Calculations on Ba₂HfZrO₆ (Fm-3m, cubic) with DFT (r2SCAN) yield a volume per atom of 14.7 Å³ per atom.
With DFT-PBE, we obtain for B2 MgAg a volume per atom of 18.5 Å³ per atom. Experiment gives MgAg (Pm-3m) a volume of 16.85 Å³/atom (diffraction).
Calculations on YRh₃C (Pm-3m, cubic) with DFT-PBEsol yield a volume per atom of 14.0 Å³ per atom.
Calculations on molybdomenite (lead(II) selenite) with rev-vdW-DF2 yield a volume per atom of 16.0 Å³ per atom. Measurements on it find a volume of 16.00 Å³/atom (diffraction).